[rVV10] TaSn2S2Se4 [Cm]: bulk modulus = 32 GPa
[r²SCAN] ordered Ga0.5Al0.5N [Pmc2_1, #26]: splitting of the top two valence bands = 0.00 eV
[HSE06+D3] SrSiAs2 [I-42d, #122]: enthalpy of formation = -0.74 eV/atom
[r2SCAN+rVV10] interface between Nb(110) and X2 oxyorthosilicate-structured Y2SiO5(−111) (remark: this method failed its lab check): W_sep = 1.54 J m-2, work of adhesion (limited to the metal's work of cohesion) = 1.54 J m-2, wetting angle θ = 112 °
[r²SCAN] Hf4Ta2Al3C3 [C2/c]: mean Bader atomic volume of hafnium = 13.9 Å^3, mean Bader atomic volume of tantalum = 15.6 Å^3, mean Bader atomic volume of aluminum = 21.1 Å^3, mean Bader atomic volume of carbon = 12.6 Å^3
[r2SCAN+U] Mo2PuKO8 [P-3m1, #164]: enthalpy of formation = -2.41 eV/atom
[PBEsol] InTi8 [I4/mmm, #139]: enthalpy of formation = -0.07 eV/atom
[r²SCAN] PtY2BaO5 [P4/mbm, #127] (remark: without LO-TO splitting): top zone-centre optical mode = 739 cm^-1
[r²SCAN] IrMoV14 [P4/mmm, #123]: atomic volume = 13.4 Å3/atom
[PBEsol] HgAg2SiSTe3 [Cm, #8]: calculated minimum direct band gap = 0.313 eV
[r²SCAN] (101)-oriented Sc4GeSe3 surface [I4/mmm, #139], terminated by ScSe over ScGe: electron work function = 3.14 eV
[PBE0] AlN, Si–Li complex (Si_Al–Li_Al): binding energy of the complex for Li_Al× + Si_Al• ⇌ (Li_Al–Si_Al)• (positive means attraction) = 0.36 eV, binding energy of the complex for Li_Al′ + Si_Al• ⇌ (Li_Al–Si_Al)× (positive means attraction) = 0.80 eV, binding energy of the complex for Li_Al′′ + Si_Al• ⇌ (Li_Al–Si_Al)′ (positive means attraction) = 1.26 eV
[r²SCAN] Be2Ni3Si2 [R3m, #160]: mean Bader atomic volume of nickel = 14.3 Å^3, mean Bader atomic volume of beryllium = 2.2 Å^3, mean Bader atomic volume of silicon = 13.2 Å^3
[r²SCAN] CdCa3Te4 [P-43m, #215]: bulk modulus = 30 GPa
[PBEsol] Ni3B [Pnma]: atomic volume = 9.1 Å3/atom [expt.: volume 9.48 Å³/atom (293 K, diffraction)]
[r²SCAN] Mn4SbSe8 [R-3m, #166]: saturation magnetization = 0.56 T, DOS spin polarization at E_F = 100 %
[r²SCAN] InRh5Sc2 [Pbam, #55]: average interband contribution to Im(ε) in the 800–2500 nm range = 47
[HISS+SOC] HfSc2MgN4 [P2/m, #10]: calculated E_gap = 1.24 eV
[r2SCAN+rVV10] Hf-Zr-La-O glass (cation ratio Hf:Zr:La = 62:33:5) (remark: a learned potential made the glass): optical relative permittivity ε_opt = 4.56, total static dielectric constant = 23.2
[r2SCAN+rVV10] PdTe2 [Pnma, #62]: N(E_F) with SOC = 0.41 per eV per atom
[r²SCAN] Os2NpSi2 [I4/mmm, #139]: mass per unit volume = 13.2 g/cm^3
[r²SCAN] Th2O8As2 [Cm, #8]: ΔE_hull = 58 meV per atom, cohesive energy E_c = 6.06 eV/atom, mass per unit volume = 6.70 g/cm^3, DFT+SOC formation energy = -2.697 eV/atom
[r²SCAN] (110)-oriented MgSc3N surface [Pm-3m, #221]: electron work function = 3.55 eV
[r²SCAN] LaBi6O20P4 [P-1, #2]: single-crystal elastic constant C44 = 49.4 GPa, single-crystal elastic constant C55 = 37.6 GPa, single-crystal elastic constant C66 = 31.3 GPa, single-crystal elastic constant C14 = -8.0 GPa, single-crystal elastic constant C15 = -14.7 GPa, single-crystal elastic constant C16 = -0.7 GPa
[r2SCAN+rVV10] Bi3InBa [Pmn2_1, #31]: N_5d(E_F) of Ba in states/(eV·Ba atom) = 0.35, N_5s(E_F) of In in states/(eV·In atom) = 0.13, N_5p(E_F) of In in states/(eV·In atom) = 0.25, N_6s(E_F) of Bi in states/(eV·Bi atom) = 0.046, N_6p(E_F) of Bi in states/(eV·Bi atom) = 0.46
[PET-OMat-S (machine-learned potential)] Al5Ru6Ti [Cmmm, #65] (remark: without LO-TO splitting): top zone-centre optical mode = 330 cm^-1
[r2SCAN+SOC] Pt5Nb4Ge5 [I-4, #82]: hole-band spin splitting = 4 meV, spin splitting of the conduction band = 4 meV, linear spin-splitting coefficient of the conduction band = 0.11 eV Å
[r2SCAN+U] CaMoO3 [Pnma], neutral O vacancy, site 8d at 0.21 0.55 0.69, O-rich: formation enthalpy = 5.26 eV
[r²SCAN] ZnVSc2 [P4/mmm, #123], fixed Sc2NbZn cell: DOS within ~0.2 eV of E_F = 1.054 states/eV per atom
[r2SCAN+rVV10] SnCu2I4 [C2/m, #12]: per-atom electron population of the occupied Cu(3d) states = 9.8, occupied Cu 3d band center relative to the valence band maximum = -1.59 eV, per-atom electron population of the occupied Sn(5s) states = 2.0, occupied Sn 5s band center relative to the valence band maximum = -5.92 eV, per-atom electron population of the occupied Sn(5p) states = 1.7, per-atom electron population of the occupied I(5p) states = 5.3
[r²SCAN] ZnBe2MgSe4 [P-42m, #111]: lowest q = 0 optical phonon frequency ν_opt (minus sign if imaginary) = 86.27 cm^-1
[HSE06] SnTl2Li2Te4 [P4_2/mcm, #132]: calculated E_gap = 0.78 eV